First-principles data

scheelite-type MoSrO₄ (space group I4₁/a, tetragonal) by r²SCAN+rVV10 → V/N 14.4 Å3/atom [expt.: volume = 14.71 Å³/atom (diffraction)]